Calculated properties

| Formula | Symmetry | experiment | Functional | Volume at 300 K [Å³/atom] | Density at 300 K [g/cm³] | Static bulk modulus [GPa] | Bulk modulus at 0 K [GPa] | Bulk modulus at 300 K [GPa] | Heat capacity at constant pressure at 300 K [J/(mol K)] |
|---|---|---|---|---|---|---|---|---|---|
| SC16 GaAs | - | GaAs (F-43m): volume = 22.59 Å³/atom (diffraction), bulk modulus = 75.5 GPa (300 K, adiabatic), heat capacity = 46.2 J/(mol K) (298.15 K, evaluated compilation); GaAs (zincblende, F-43m): density = 5.32 g/cm³ (300 K) | r2SCAN | 21.28 | 5.64 | 68 | 67 | 66 | 47.2 |
| cubic PtBaSi | P2₁3 | - | r2SCAN | 25.04 | 7.97 | 81 | 80 | 78 | 71.1 |
| orthorhombic perovskite AlScO₃ | - | volume = 9.30 Å³/atom (293 K, diffraction), density = 4.28 g/cm³ (perovskite), bulk modulus = 232 GPa (orthorhombic perovskite, 298 K) | r2SCAN | 9.40 | 4.24 | 226 | 219 | 217 | 88.5 |
| hexagonal Bi₂Si₃O₉ | P6₃/m | - | r2SCAN | 13.90 | 5.51 | 57 | 55 | 53 | 238 |
| cubic In₄As₃P | P4̄3m | - | r2SCAN+rVV10 | 27.59 | 5.38 | 63 | 62 | 61 | 188.0 |
| CuBe2GaSe4 | I-42m | - | r2SCAN | 19.63 | 4.94 | 75 | 74 | 72 | 177.6 |
| LiNbO3-type TiMgO₃ | R3c | TiMgO3 (R-3): volume = 10.25 Å³/atom (diffraction), density = 3.85 g/cm³, bulk modulus = 161 GPa (single crystal, high-pressure single-crystal X-ray diffraction), heat capacity = 91.88 J/(mol K) (298 K) | r2SCAN | 10.31 | 3.87 | 175 | 168 | 165 | 93.0 |
| orthorhombic Ir₂NdB₂ | Fddd | - | r2SCAN | 15.14 | 12.07 | 203 | 200 | 197 | 105.5 |
| orthorhombic AlGaZnO₄ | Imma | - | r2SCAN | 9.97 | 5.38 | 204 | 198 | 196 | 126.7 |
| rhombohedral ScY₃O₆ | R3̄ | - | r2SCAN | 14.24 | 4.76 | 155 | 152 | 150 | 201 |
| monoclinic NbCoO₄ | C2/m | volume = 11.76 Å³/atom (diffraction) | r2SCAN+U | 11.84 | 5.04 | 192 | 188 | 187 | 106.2 |
| cubic GeSe₂O₆ | Pa3̄ | density = 4.64 g/cm³ (β, cubic, single crystal, X-ray density from lattice parameters) | r2SCAN | 13.35 | 4.51 | 63 | 61 | 60 | 162.9 |
| orthorhombic ZrPbO₃ | - | volume = 14.27 Å³/atom (100 K, diffraction), density = 8.3 g/cm³, bulk modulus = 102 GPa | r2SCAN | 14.50 | 7.94 | 123 | 120 | 118 | 105.5 |
| rhombohedral Mo₇La₇O₃₀ | R3̄ | - | r2SCAN+U | 13.29 | 6.03 | 114 | 112 | 109 | 854 |
| hexagonal Ga₂Mo₂C | P6₃/mmc | bulk modulus = 139 GPa (synchrotron X-ray diffraction in a diamond anvil cell) | r2SCAN | 14.59 | 7.82 | 159 | 156 | 154 | 109.5 |
| trigonal In₃Y₉N₂ | P3̄m1 | - | r2SCAN | 24.64 | 5.65 | 71 | 70 | 69 | 342 |